First-principles data

| Formula | Symmetry | Case | Method | Remark | Result | experimental value |
|---|---|---|---|---|---|---|
| ZnS | P3m1, No. 156 | - | DFT (r2SCAN) | - | shear modulus 35.6 GPa; Young's modulus 92.8 GPa; Poisson ratio 0.30; density 4.13 g/cm³; hydrostatic bulk modulus 78.4 GPa; universal anisotropy index 0.26 | ZnS (cubic ZnS type, F-43m): bulk modulus 76 GPa (mean cation polyhedral modulus, equals crystal's by symmetry); ZnS (phase not stated): Young's modulus 74.5 GPa, Poisson's ratio 0.29 (CVD), density 4.08 g/cm³; ZnS (sphalerite, F-43m): shear modulus 31.5 GPa (298 K) |
| Sc3AuN | C2/c, No. 15 | - | DFT (r2SCAN) | - | states at Fermi level with spin-orbit coupling 0.73 per eV per atom | - |
| SiSe2 | I4/mcm, No. 140 | As-for-Se substitution (AsSe) | r2SCAN+rVV10 with HSE06 band edges | - | unpaired electrons (charge 0) 1; unpaired electrons (charge -1) 0.00 | - |
| CuCa2GaTe4 | I-42m, No. 121 | - | vdW-DF-cx | - | calculated smallest direct gap 0.869 eV | - |
| NaAlBr4 | Pnma, No. 62 | - | r2SCAN+rVV10 shifted to the HSE06 gap | - | refractive index at long wavelengths 1.73; electronic permittivity 2.98; refractive index at 589 nm 1.76; birefringence at long wavelengths 0.008; birefringence at 589 nm 0.008; Abbe number 37 | - |
| CsK2RbAu2P2 | Pm, No. 6 | -1% biaxial strain parallel to (001) | PET-MAD-S 1.6 (machine-learned potential) | - | lowest optical phonon at the zone centre (negative if imaginary) 47.52 cm⁻¹ | - |
| ReSTe | P-1, No. 2 | isolated sheet, 2 layers thick | HSE06+D3 | - | mean distance to the nearest neighbour 2.431 Å; height between the outermost atoms 9.989 Å; mean spacing of the layers 6.533 Å | - |
| Dy4GaSbS9 | Aea2, No. 41 | - | PBE0 | 4f levels left out | calculated band gap 3.83 eV | band gap 2.58 eV (orthorhombic) |
| H5As3O10 | P-1, No. 2 | - | r2SCAN+rVV10 | - | mean Bader basin volume (H) 1.5 Å³; mean Bader basin volume (As) 6.8 Å³; mean Bader basin volume (O) 15.0 Å³ | - |
| Na3PmEr2S6 | C2/m, No. 12 | - | r2SCAN shifted to the HSE06 gap | - | refractive index at 589 nm (perpendicular to the ab plane) 2.23; refractive index at 589 nm (along a) 2.37; refractive index at 589 nm (along b) 2.37 | - |
| NiRhAuSn | F-43m | 119Sn Mössbauer spectrum | DFT (r2SCAN) | - | isomer shift against CaSnO3 or SnO2 (Sn) 1.42 mm/s; quadrupole splitting (Sn) 0.00 mm/s | - |
| Mg3FeSi2O8 | P2_1/c, No. 14 | - | r2SCAN+U | - | bulk modulus 134 GPa | Mg1.50Fe0.50SiO4 (alloy, wadsleyite, Imma): bulk modulus 173 GPa (298 K) |
| Tm10S19 | P42/n | - | DFT (r2SCAN) | - | nearest neighbours (S–S) 2.16 Å; nearest neighbours (Tm–S) 2.73 Å | - |
| Ge2SeS | P2_1/m, No. 11 | - | r2SCAN with spin–orbit coupling | The undoped crystal's own electrons and holes change the coefficient by 10 μV/K or more up to 10¹⁸ per cm³ at 900 K, and the second set's often at heavier doping and lower temperature too. Those values hang on the gap, and on giving electrons and holes the same relaxation time. r2SCAN usually makes a gap too narrow. HSE06 gives these bands a gap of 1.52 eV | undoped conductivity over relaxation time (best conducting, 600 K) 0.00016 ×10¹⁸ per Ω m s; undoped conductivity over relaxation time (best conducting, 900 K) 0.015 ×10¹⁸ per Ω m s; undoped conductivity over relaxation time (second, 600 K) 7.4e-05 ×10¹⁸ per Ω m s; undoped conductivity over relaxation time (second, 900 K) 0.0077 ×10¹⁸ per Ω m s; undoped conductivity over relaxation time (third, 600 K) 5.9e-05 ×10¹⁸ per Ω m s; undoped conductivity over relaxation time (third, 900 K) 0.0067 ×10¹⁸ per Ω m s | - |
| Cs2Ni3S4 | P6_3/mmc, No. 194 | for T = 300 K | r2SCAN+rVV10 | - | lattice thermal conductivity 3.2 W/(m K); isotopically pure lattice thermal conductivity 3.3 W/(m K); lattice thermal conductivity in 100 nm grains 2.5 W/(m K); lattice thermal diffusivity 2.1 mm²/s; isochoric heat capacity 1.55 MJ/(m³ K); heat capacity weighted anharmonic linewidth percent of frequency 1.2 | - |
| spinel MnFe2O4 | - | cell and ions relaxed in r2SCAN+U | LC-ωPBE | - | calculated band gap 6.54 eV | MnFe2O4 (Fd-3m): optical gap 1.5 eV (nanostructure, 6 nm, diffuse reflectance) |